Computed values

## Au2NiGa (space group I4/mmm)
SevenNet-l3i5 (machine-learned potential) results
remark: doubtful: it relaxed to a cell whose proportions differ from the given one's by over 8%
bulk modulus: 134 GPa

## C28H20Br2HgN8O2 (space group P-1, No. 2), Cl-for-O substitution
HSE06 hybrid DFT results
remark: further charges may be stable
transition level above valence band (+1/0): 0.87 eV
transition level below conduction band (+1/0): 1.62 eV

## CaRuSb (space group P4/nmm, No. 129)
r2SCAN meta-GGA results
elastic constant (C11): 156 GPa
elastic constant (C12): 51.2 GPa
elastic constant (C13): 40.7 GPa
elastic constant (C33): 103 GPa
elastic constant (C44): 25.5 GPa
elastic constant (C66): 74.6 GPa

## amorphous Al8B15Fe67Mo10
r2SCAN meta-GGA results
remark: a learned potential made the glass
density: 7.310 g/cm³
mean coordination: 12.2
mean bond length: 2.545 Å
formation energy: 0.069 eV/atom

## LiVF6 (space group C2/m, No. 12)
HSEsol results
calculated widest gap near the Fermi level: 4.883 eV
calculated gap between filled and empty levels: 4.883 eV

## K2AgAuS2 (space group P21/c, No. 14)
r²SCANh results
net moment: 0.00 μB per atom

## ScZrPd2 (space group Cmcm)
r2SCAN meta-GGA results
interband ε2 (0.5 eV): 75
interband ε2 (0.75 eV): 51
interband ε2 (1 eV): 42
interband ε2 (1.25 eV): 30
interband ε2 (1.5 eV): 20
interband ε2 (2 eV): 12

## ordered Mg7Hf0.5Zr0.5 (space group Pm, No. 6)
r2SCAN meta-GGA results
states at the Fermi level per eV per atom of its element (Hf 5d): 1.50
states at the Fermi level per eV per atom of its element (Zr 4d): 1.70

## Cu2HgSnSeS3 (space group Cm, No. 8), Co-for-Sn substitution, defect formation energy minimized over growth conditions
r²SCAN with HSE06 band edges results
formation energy with Fermi level at valence band top (charge +1): 0.68 eV
formation energy with Fermi level at valence band top (charge -1): 1.42 eV
formation energy with Fermi level at valence band top (charge -2): 2.16 eV

## NaMnAs (space group P4/nmm)
r2SCAN meta-GGA results
largest atomic moment: 3.96 μB
magnetisation: 0.00 T
lead of parallel spins over the best other order: -460 meV per magnetic atom
experimental value: ordered moment 4 μB (tetragonal Cu2Sb-type, powder, for Mn, neutron diffraction)

## Ti3NiPd3 (space group C2/m, No. 12)
r2SCAN meta-GGA results
electrons per atom (filled shells, Ti 3d): 2.8
band centre from the Fermi level (filled shells, Ti 3d): -1.99 eV
electrons per atom (filled shells, Ni 3d): 8.8
band centre from the Fermi level (filled shells, Ni 3d): -2.25 eV
electrons per atom (filled shells, Pd 4d): 9.2
band centre from the Fermi level (filled shells, Pd 4d): -3.83 eV

## RbSrPO4 (space group P21/m, No. 11)
HSE06 hybrid DFT results
calculated band gap: 6.54 eV

## Zr4CoPdP2 (space group Pm)
r2SCAN meta-GGA results
volume: 17.5 Å³ per atom

## Aurivillius-phase BaBi4Ti4O15 (space group Cmc21, No. 36), elements: metals
r2SCAN meta-GGA results
energy of the cheapest swap of two unlike atoms: 0.12 eV

## Ca2AlRuO6 (space group C2/m)
r²SCAN and HSE06 results
strongest infrared line: 334 cm-1
strongest infrared line's intensity: 2011 km/mol
total infrared intensity: 12489 km/mol
highest polar longitudinal frequency: 820 cm-1

## amorphous SiBBaOxNy (Si:B:Ba = 59:25:16, O:N = 45:55)
r2SCAN meta-GGA results
remark: a learned potential made the glass
static dielectric constant: 7.656

## Mn2CrGa (space group P4/mmm)
r2SCAN meta-GGA results
interband ε2 (3 eV): 14
interband ε2 (5 eV): 9.8

## Cs2VCl4Br2 (space group I4/mmm), Sr substituting for Cs, 1 in 8
r2SCAN meta-GGA results
lattice constant a: 7.310 Å
lattice constant c: 10.62 Å
change in volume per atom: -0.693 %

## Zr4AuC2As (space group P-6m2)
r2SCAN meta-GGA results
electrons per atom (filled shells, Zr 4d): 2.9
electrons per atom (filled shells, Au 5d): 9.6
band centre from the Fermi level (filled shells, Au 5d): -5.04 eV
electrons per atom (filled shells, C 2p): 3.3
band centre from the Fermi level (filled shells, C 2p): -3.13 eV
electrons per atom (filled shells, As 4s): 1.5

## Pt2AuZn8 (space group Immm, No. 71)
r2SCAN meta-GGA results
states at the Fermi level per eV per atom of its element (Pt 5d): 0.14
states at the Fermi level per eV per atom of its element (Au 5d): 0.058
states at the Fermi level per eV per atom of its element (Zn 3d): 0.006

## amorphous Ge15In13Se72
r2SCAN meta-GGA results
remark: a learned potential made the glass
static dielectric constant: 10.908

## CuHfWS4 (space group Imm2, No. 44)
r2SCAN meta-GGA results
density: 7.11 g/cm³
energy above competing phases: 125 meV/atom
cohesive energy: 5.33 eV/atom
states at Fermi level: 0.07 per eV per atom

## BaMoTeO5F2 (space group P21/c)
r2SCAN meta-GGA results
bulk modulus: 40 GPa

## Na4PmTb3S8 (space group R-3m, No. 166)
r2SCAN meta-GGA results
distance to the next valence band: 0.00 eV

## PtCu2 (space group I41/amd, No. 141)
r2SCAN meta-GGA results
resistivity times mean free path along worst axis: 16.3 ×10⁻¹⁶ Ω m²

## Ga5N4As (space group R3m, No. 160), C-for-N substitution (site 2 of 4), substitution level 1/16
r²SCAN+SOC results
density of states within about 0.4 eV of the Fermi level: 0.057 states/eV per atom

## Zn3(AsO4)2 (space group P21/c), (010) surface, ending in half a plane of Zn over O, from the bulk band edges
HSE06 hybrid DFT results
surface electron affinity: 3.93 eV

## Mg2SnIrSbO8 (space group C2, No. 5)
HSE06 hybrid DFT results
calculated band gap: 2.75 eV

## MoTe2 on antimonene
r²SCAN+rVV10 with HSE06 band edges results
remark: this method failed a lab check: barrier for holes
hole barrier from the lower sheet into the upper: 0.250 eV

## RbGaHfBr6 (space group P-31c, No. 163)
r²SCAN+rVV10 results
energy above hull: 72 meV/atom
cohesive energy: 3.59 eV/atom
density: 4.12 g/cm³
formation energy with spin-orbit coupling: -1.431 eV/atom

## Ti4Ta3Hg2B12 (space group P-3m1, No. 164)
DFT-LDA results
density: 10.08 g/cm³
energy above competing phases: 75 meV/atom
states at Fermi level: 0.28 per eV per atom

## VNi3Zn2 (space group P4/mmm, No. 123)
r2SCAN meta-GGA results
states at the Fermi level: 0.58 per eV per atom